Calculated properties

DFT-HSE06 run on Lu₂PtHgSn₂ [R3m] finished: calculated band gap = 0.29 eV
r²SCAN+rVV10 run on B2 PdAl [Pm-3m] finished: calculated band gap = 0.00 eV
HSE06@PBE run on MoSSe, two-dimensional structure, biaxial in-plane strain ε = +1.2% finished: calculated band gap = 2.11 eV
DFT-PBEsol run on Sc₃Y₂AlN₆ [C2/m], constrained to the Sc₃In₂AlN₆ lattice finished: calculated band gap = 0.00 eV
r²SCAN+rVV10 run on Ba₃SiS [Pm-3m] finished: calculated band gap = 0.00 eV
DFT-PBEsol run on SnCu [P6₃/mmc], constrained to the AlCu lattice finished: calculated band gap = 0.00 eV
DFT-PBEsol run on IrNiSi₂ [Pmn2₁], strained +0.75% in shear between [100] and [001] finished: calculated band gap = 0.00 eV
DFT-HSE06 run on NaAsSe₂ [Cc] finished: calculated band gap = 1.68 eV [observed: NaAsSe2 (Pc): band gap 1.75 eV (powder, optical absorption edge)]